First-principles data

Crystal, Symmetry, System, Functional, Remark, Result, experiment
Ca2V2O7, C2/m, "interstitial H, in the growth that favours it most", r2SCAN with HSE06 band edges, -, formation energy with Fermi level in mid gap 0.11 eV, -
kermesite (Sb2OS2), P-1, "F on O's site, site 2i at 0.03 0.4 0.07", DD-RSH-CAM, further charges may be stable, transition level above valence band (+1/0) 2.16 eV; transition level below conduction band (+1/0) 0.01 eV, -
Y2Ni4Al3, Cmce, -, DFT (r2SCAN), -, unscreened plasma energy of free electrons 3.30 eV; least unscreened plasma energy over polarisations 2.96 eV; lowest plasmon 14.79 eV; plasmonic quality −ε1/ε2 at 633 nm 0.21; sunlight absorbed by an opaque piece 39 %; daylight through a 10 nm film 26 %, -
half-Heusler YNiSb, -, -, DFT (r2SCAN), -, largest Pockels coefficient 2.44 pm/V; largest n3r 166 pm/V; largest n3r over the permittivity along the field 8.45 pm/V; refractive index 4.084, -
monoclinic KTlWS4, P2_1/m, -, r2SCAN+rVV10, -, formation energy -0.85 eV per atom, -
monoclinic Sr5V2N6, C2/c, -, DFT (r2SCAN), -, calculated least direct gap 0.59 eV, -
orthorhombic BSe, Fmm2, -, DFT (LDA), -, lowest optical phonon at the zone centre (negative if imaginary) 119.4 cm⁻¹, -
V0.75Cr0.25B2, P6/mmm, random alloy, DFT (r2SCAN), -, mixing energy 7.5 meV/atom; interaction parameter 0.120 eV per shared site; density 5.18 g/cm³; volume above Vegard's law 0.2 %, -
LiNbO3-type ZnTiO3, -, +1.2% uniaxial deformation along [0001], HSE06+BSE, -, binding energy of the lowest direct exciton 0.486 eV; energy of the lowest bright exciton 4.215 eV; refractive index at 589 nm with excitons 2.429, -
tetragonal Mn6GePo4, P4/n, -, r2SCANh, -, band gap by r2SCANh 0.93 eV; excess of the least direct gap over the band gap by r2SCANh 0.00 eV, -
orthorhombic SrMg2Rh, Cmcm, -, DFT (r2SCAN), -, states at the Fermi level 0.48 per eV per atom, -
monoclinic FeIrO4, P2/c, -, r2SCAN+U, -, site moments (Fe) 3.87 μB; site moments (Ir) -0.59 μB, -
tetragonal CoNiCu, P4/nmm, -, vdW-DF-cx, -, density of states within about 0.2 eV of the Fermi level 0.919 states/eV per atom; spin polarisation near the Fermi level -62.03 %; largest spin moment on one atom 1.616 μB, -
Ag2ZrTe3, C2/m, electrons, r2SCAN+SOC, "The undoped crystal's own electrons and holes change the coefficient by 10 μV/K or more up to 10¹⁹ per cm³ at 600 K and up to 10²⁰ at 900 K, and the second set's often at heavier doping and lower temperature too. Those values, of which some even have their sign reversed, hang on the gap, and on giving electrons and holes the same relaxation time. r2SCAN usually makes a gap too narrow", Seebeck coefficient at 900 K (doping 1e+18 per cm³) 31 μV/K; Seebeck coefficient at 900 K (doping 1e+19 per cm³) -105 μV/K; Seebeck coefficient at 900 K (doping 1e+20 per cm³) -260 μV/K; Seebeck coefficient at 900 K (doping 1e+21 per cm³) -84 μV/K, -
tetragonal W2FeRh9, P4/mmm, -, DFT (r2SCAN), -, field gradient Vzz (Fe) 0.95 ×10²¹ V/m²; field gradient's asymmetry (Fe) 0.52, -
rhombohedral Ga6ScAlO12, R-3, -, DFT (PBEsol), -, bulk modulus 203 GPa, -
triclinic Cs2Li2TiO4, P-1, CB electrons, r2SCAN+SOC, -, Seebeck coefficient at 900 K (doping 1e+18 per cm³) -605 μV/K; Seebeck coefficient at 900 K (doping 1e+19 per cm³) -407 μV/K; Seebeck coefficient at 900 K (doping 1e+20 per cm³) -218 μV/K; Seebeck coefficient at 900 K (doping 1e+21 per cm³) -76 μV/K, -
tetragonal BaDy2PdO5, P4/mbm, -, DFT (r2SCAN), -, hole Frohlich coupling 4.46; hole polaron binding 239 meV; mean longitudinal polar phonon 50 meV, -
monoclinic Sb2S3, P2_1/m, -, r2SCAN and r2SCAN+rVV10, has imaginary modes, electronic permittivity 13.3; refractive index 3.65; birefringence 1.516; reflectance below the gap 0.325; electronic polarisability 24.2 Å³ per formula unit; highest polar longitudinal frequency 341 cm-1, "Sb2S3 (Pnma): refractive index = 3.308 (at 1550 nm, crystalline state, ellipsometry); Sb2S3 (orthorhombic, Pnma): electronic permittivity = 7.2 (in the basal plane); Sb2S3 (stibnite, Pnma): size of the birefringence = 0.75 (single crystal, at 589 nm, difference of two measured principal indices)"
Nb2AlSb3, P-4m2, "Bi substituting for Sb (8-fold site), 1 in 24", AM05, -, density of states within about 0.4 eV of the Fermi level 0.304 states/eV per atom, -
triclinic Fe3(AsO4)2(O2)4, P1, -, r2SCAN+U, -, bulk over shear modulus 2.19; longitudinal sound speed 4.49 km/s; transverse sound speed 2.39 km/s; mean sound speed 2.67 km/s; Debye temperature 334 K; minimum lattice thermal conductivity 0.91 W/(m K), -
C10H10Br4Cl2CuN2, C2/c, -, r2SCAN+rVV10, -, energy above hull 201 meV/atom; cohesive energy 4.41 eV/atom; density 2.41 g/cm³, -
monoclinic TlBaVS4, P2_1/m, -, r2SCAN+rVV10, -, mean Bader charge (Tl) 0.69 e; mean Bader charge (Ba) 1.49 e; mean Bader charge (V) 1.58 e; mean Bader charge (S) -0.94 e, -
rhombohedral Pd4Ga3, R-3, -, DFT (r2SCAN), -, nearest neighbours (Pd–Ga) 2.55 Å; nearest neighbours (Pd–Pd) 2.68 Å, -
monoclinic PuVO5, C2/c, -, DFT (r2SCAN), -, nearest neighbours (V–O) 1.70 Å; nearest neighbours (Pu–O) 2.05 Å, -
tetragonal Sc5GeTe4, I4/m, -, DFT (r2SCAN), -, states at the Fermi level per eV per atom of its element (Sc 3d) 1.13; states at the Fermi level per eV per atom of its element (Ge 4s) 0.003; states at the Fermi level per eV per atom of its element (Ge 4p) 0.056; states at the Fermi level per eV per atom of its element (Te 5s) 0.005; states at the Fermi level per eV per atom of its element (Te 5p) 0.062, -
orthorhombic TiRuCN, Pmm2, -, DFT (PBEsol), -, volume 9.6 Å³ per atom, -
FeGeO3 clinopyroxene, -, temp. 600 K, r2SCAN+U, -, median free path (heat carriers) 20 nm; median speed (heat carriers) 3.1 km/s; median lifetime (heat carriers) 5.5 ps, -
monoclinic AlNbO4, -, substitutional W on the Nb site (WNb), r2SCAN with HSE06 band edges, further charges may be stable, emission width at 300 K (hole capture at charge 0) 0.68 eV, -
rhombohedral Sc3Mn7B2, R-3m, -, DFT (r2SCAN), -, volume 13.8 Å³ per atom, -
tetragonal CrPt3, I4/mmm, 90° magnetic spiral, DFT (PBEsol), -, density of states within about 0.4 eV of the Fermi level 1.079 states/eV per atom; largest spin moment on one atom 2.256 μB; energy relative to the parallel start -37.86 meV per Cr atom, "CrPt3 (Pm-3m): ordered moment = 2.88 μB (for Cr, polarized neutron diffraction)"
tetragonal K2HgGeS4, I-42m, -, hybrid DFT (HSE06), -, calculated least direct gap 3.26 eV; calculated band gap with spin-orbit coupling 3.20 eV, -